Computed values

DFT-HSE06 predicts that Ba2CaP2O8 [C2/m, no. 12] has a calculated direct gap E_g^dir of 5.66 eV and a calculated electronic band gap E_g with SOC included of 5.55 eV. DFT-HSE06 predicts that C14H10ClP [P21] has a calculated direct gap E_g^dir of 4.30 eV and a calculated electronic band gap E_g with SOC included of 4.30 eV. HISS gives cesium iodate [R3m, no. 160] (on the r2SCAN structure) a calculated direct gap E_g^dir of 4.86 eV. As measured, it has a band gap of 4.2 eV (powder). DFT-HSE06 gives K2VH2F8 [P21/c] a calculated direct gap E_g^dir of 3.45 eV.